RuRh2Ag [P4/mmm] by DFT-HSE06 (remark: doubtful: it includes the strain energy of another functional's geometry) => formation energy 0.15 eV/atom
La2Ir3Al9 [C2/c] by DFT-r2SCAN => formation energy -0.88 eV/atom
Au₂Ni₂SnSb [I4mm] by SOGGA11 => formation energy -0.19 eV/atom
Y₃Pt₂In₃ [P-62m] by DFT-r2SCAN => formation energy -1.00 eV/atom
LaO (lanthanum monoxide) [P6₃/m] by r²SCAN+rVV10 => formation energy -3.01 eV/atom
RbBa3Ni2Ir2O12 [P-6m2] by DFT-r2SCAN => formation energy -1.72 eV/atom
Ga₄AsBi₃ [R3m] by DFT-HSE06 => formation energy -0.10 eV/atom
Ta2MoSiC4 [P3m1] by vdW-DF3-opt2 => formation energy 0.12 eV/atom
CuRuAl₂ [P4/mmm], 1/1 SL by PET-OMat-S (machine-learned potential) => formation energy -0.52 eV/atom
ZnCm₂TiO₆ [P2₁/c] by DFT-r2SCAN => formation energy -3.14 eV/atom
Ba2TbRuO6 [Fm-3m] by DFT-r2SCAN => formation energy -2.75 eV/atom
Ti₂MoGeSi₅ [C2] by OFR2 => formation energy -0.46 eV/atom
NbSBr₂ [C2] by rev-vdW-DF2 => formation energy -1.07 eV/atom
Tl₅Bi [C2/m] by r²SCAN+rVV10 => formation energy -0.02 eV/atom
YMg₅Al₉C₁₀ [Cm] by r²SCANh => formation energy -0.20 eV/atom
Sr₂PtZn₄Ga₃ [P-4m2] by DFT-r2SCAN => formation energy -0.47 eV/atom
RuRhNiAg [Cmm2] by DFT-PBEsol => formation energy 0.39 eV/atom
Na₂BaMnI₆ [R3] by r²SCAN+U+rVV10 => formation energy -1.40 eV/atom
Hf₂NbFe₈Al [R3m] by DFT-r2SCAN => formation energy -0.18 eV/atom
Cs₂AuBr [R3m] by WC => formation energy -1.01 eV/atom
alpha-calcium zinc phosphate by DFT-HSE06 => formation energy -2.41 eV/atom
Ni2GaO4 [Fd-3m] by DFT-r2SCAN => formation energy -1.48 eV/atom
NiSiGe [Pmn21] by DFT-HSE06 => formation energy -0.16 eV/atom
Sn₅(PO₄)₆ [R-3] by DFT-r2SCAN => formation energy -2.17 eV/atom
Cu2MgF8 [P21/c] by DFT-r2SCAN => formation energy -2.15 eV/atom
Ac₄Al₃VO₁₂ [Im-3m] by r²SCAN+U => formation energy -3.58 eV/atom
Be2Nb2O7 [C2/c] by DFT-HSE06 => formation energy -2.65 eV/atom
sinoite (disilicon dinitride oxide) by optB86b-vdW => formation energy -1.73 eV/atom; vs expt.: formation enthalpy -888 kJ/mol, or -1.84 eV/atom (powder, 298.15 K, Knudsen-cell mass spectrometry)
rocksalt mercury selenide [Fm-3m] by DFT-r2SCAN => formation energy -0.12 eV/atom; vs expt.: HgSe (α, F-43m): formation enthalpy -57 kJ/mol (298.15 K, evaluated from vapour pressure, emf and solubility data)
Sc₂HgIn [Fm-3m] by DFT-PBEsol => formation energy -0.52 eV/atom
V2Rh3 [Immm] by MS-B86bl => formation energy -0.40 eV/atom
Co2Al5 [P63/mmc] by WC (remark: doubtful: it includes the strain energy of another functional's geometry) => formation energy -0.46 eV/atom; vs expt.: formation enthalpy -70 kcal/mol (298 K)